| Element | Electron affinity (eV) |
|---|---|
| N | unbound |
| O | 1.46 |